Simulation summary

When tetragonal Ca<sub>2</sub>PbHfO<sub>6</sub> (I4/m) is calculated with PET-OMat-S (machine-learned potential), the volume is 14 Å³ per atom. When tetragonal LiAl<sub>2</sub> (I4/mmm) is calculated with PBE, the calculated band gap is 0.0 eV. When zircon-type yttrium chromate(V) is calculated with r2SCAN+U, the density is 4.31 g/cm³ and the energy above competing phases is -15 meV/atom. When orthorhombic NaCuHfSeS<sub>2</sub> (Cmcm) is calculated with r2SCAN, the magnetic moment is 0.0 μB per atom. We ran r2SCAN+rVV10 on monoclinic tin hypothiodiphosphate (C2/c) and found that its volume is 25 Å³ per atom. Experiment gives Sn2P2S6 (P21/c) a volume of 22.66 Å³/atom (diffraction). When cubic Ca<sub>3</sub>SbN (Pm-3m) is calculated with r2SCAN+rVV10, the highest vibration at Γ, without the longitudinal shift is 330 cm⁻¹, the frequency of the strongest infrared line is 330 cm⁻¹, the share of the strongest infrared line in the strength of all is 84 %, the strength of the strongest infrared line is 4226 km/mol per formula unit and the strength per volume of all the infrared lines is 44.88 km/mol per Å³. We ran r2SCAN on tetragonal Sr<sub>2</sub>SnGeO<sub>6</sub> (I4/m) and found that its electron effective mass is 0.30 electron masses. When trigonal In<sub>2</sub>GaAs<sub>3</sub> (P-3m1) is calculated with SCAN (remark: doubtful), the density of states within about 0.2 eV of the Fermi level is 0.464 states/eV per atom. When orthorhombic SrBr<sub>2</sub>·H<sub>2</sub>O (Pnma) is calculated with r2SCAN+rVV10, the highest vibration at Γ, without the longitudinal shift is 3672 cm⁻¹, the scattering efficiency of the strongest Raman line between 120 and 400 cm⁻¹ is 3.9 10⁻⁹ per cm and steradian, the scattering efficiency of all the Raman lines between 120 and 400 cm⁻¹, longitudinal ones aside is 15.6 10⁻⁹ per cm and steradian and the share of the strongest Raman line between 120 and 400 cm⁻¹ in the spectrum's area is 1 %. We ran HSE06 on trigonal CaZn<sub>2</sub>Sb<sub>2</sub> (P-3m1) and found that its calculated band gap is 0.5 eV. Experiment gives it a band gap of 0.26 eV (polycrystal, thermal gap from the Seebeck maximum). We ran PBE on the orthorhombic TiCoCu<sub>2</sub> (110) surface (Pmmm) (8.7-Å-thick slab) (remark: doubtful) and found that its calculated band gap is 0.0 eV. We ran PBEsol on tetragonal Ga<sub>3</sub>P<sub>2</sub>As (I-4m2) (remark: without LO-TO splitting) and found that its highest zone-center phonon is 362 cm⁻¹. We ran MS2 on rhombohedral NaTlO<sub>2</sub> (R-3m) and found that its calculated band gap is 0.8 eV. We ran PBEsol on HSE06 bands + SOC on zinc(II) oxide (6 GPa) and found that its electron mobility at 300 K (mean over directions) is 271.5 cm²/(V s), its electron mobility at 300 K (in the basal plane) is 297.2 cm²/(V s) and its electron mobility at 300 K (along c) is 220.3 cm²/(V s). Experiment gives ZnO (P63mc) at ambient pressure an electron mobility of 150 cm²/(V s) (in the basal plane). Experiment gives ZnO (adamantine, P63mc) at ambient pressure an electron mobility of 200 cm²/(V s) (300 K, Hall mobility). Experiment gives ZnO (hexagonal, P63mc) an electron mobility of 167 cm²/(V s) (single crystal, 9.3e+16 carriers per cm³, along c, Hall mobility, hydrothermal, n-type). When orthorhombic arsenous chloride (P2<sub>1</sub>2<sub>1</sub>2<sub>1</sub>) is calculated with r2SCAN+D4, the density is 2.65 g/cm³ and the energy above competing phases is -167 meV/atom. We ran r2SCAN+rVV10 on rhombohedral Pb<sub>3</sub>Sb<sub>2</sub>Te<sub>6</sub> (R-3m) and found that its density is 7.35 g/cm³, its energy above competing phases is 11 meV/atom and its cohesive energy is 3.03 eV/atom. When trigonal magnesium sulphide (P3m1) is calculated with r2SCAN, the formation energy is -1.6 eV per atom. Experiment gives MgS (Fm-3m) a formation enthalpy of -347 kJ/mol (298 K). We ran r2SCAN on tetragonal Li<sub>2</sub>Ba<sub>2</sub>Y<sub>3</sub>H<sub>12</sub> (I4mm) and found that its density is 4.06 g/cm³, its energy above competing phases is 46 meV/atom, its cohesive energy is 3.17 eV/atom and its states at Fermi level is 0.09 per eV per atom. When cubic Ca<sub>4</sub>Te<sub>3</sub>S (Pm-3m) is calculated with PBEsol, the electron effective mass is 0.34 electron masses. When cubic lithium hydride (Fm-3m) is calculated with PBEsol, the lattice constant a is 3.973 Å, the density is 0.842 g/cm³ and the mean distance to the nearest neighbour is 1.986 Å. Experiment gives it a = 4.075 Å (rock-salt) and a density of 0.77 g/cm³ (rock-salt). When the hexagonal BaCeN<sub>2</sub> (10-12) surface (P6<sub>3</sub>/mmc) is calculated with r2SCAN+rVV10, the surface energy is 1.0 J/m². We ran rev-vdW-DF2 on monoclinic AuBrCl<sub>2</sub> (C2/c) and found that its magnetic moment is 0.0 μB per atom. When Cd(OH)Br (P21/c) is calculated with r2SCAN+rVV10, the volume is 18 Å³ per atom. We ran optB86b-vdW on LuOCl (P4/nmm) and found that its density is 7.86 g/cm³. We ran r2SCAN on orthorhombic Na<sub>2</sub>Ta<sub>2</sub>O<sub>5</sub>F<sub>2</sub> (Ima2) and found that its volume is 13 Å³ per atom. We ran PBEsol on fluorite-type silicon dioxide and found that its formation energy is -1.7 eV per atom. When SiO2 (α-tridymite) is measured, the formation enthalpy is -909.06 kJ/mol (298 K). When 3C-SiC (F-43m) is calculated with vdW-DF-cx, the volume is 10 Å³ per atom. Experiment gives it a volume of 10.35 Å³/atom (diffraction). When orthorhombic Cr<sub>2</sub>TaWO<sub>8</sub> (Imm2) is calculated with r2SCAN, the largest atomic moment is 2.41 μB, the magnetisation is 0.00 T and the lead of parallel spins over the best other order is -3 meV per magnetic atom. When monoclinic rubidium hydrogen selenide (P2<sub>1</sub>/m) is calculated with r2SCAN, the density is 3.12 g/cm³, the energy above competing phases is -88 meV/atom and the cohesive energy is 2.70 eV/atom. We ran HSE06, on the structure from r2SCAN, of the electrons alone, at long wavelengths on tetragonal barium perrhenate (I-4) and found that its refractive index in HSE06 is 1.637 and its birefringence in HSE06 is 0.032. We ran LDA on a two-dimensional (2D) nanosheet of rhombohedral BiSbS<sub>3</sub> (R3m) (3 layers thick) and found that its cleavage energy is 0.3 J/m². When tungsten is calculated with PW91, the volume is 16 Å³ per atom. Measurements on it find a volume of 15.85 Å³/atom (298 K, diffraction).